Laboratory data

| composition | value [cal/g-atom], experimental |
|---|---|
| Ag (Fm-3m, 1200 K): Enthalpy of mixing of the fcc Ag-Pd solid solution with 60 at.% Pd at 1200 K, per mole of alloy atoms, from pure solid Ag and Pd (negative is exothermic) | -1110 |
| Ag (Fm-3m, 1200 K): Enthalpy of mixing of the fcc Ag-Pd solid solution with 20 at.% Pd at 1200 K, per mole of alloy atoms, from pure solid Ag and Pd (negative is exothermic) | -1115 |
| Ag (Fm-3m, 1200 K): Enthalpy of mixing of the fcc Ag-Pd solid solution with 90 at.% Pd at 1200 K, per mole of alloy atoms, from pure solid Ag and Pd (negative is exothermic) | -310 |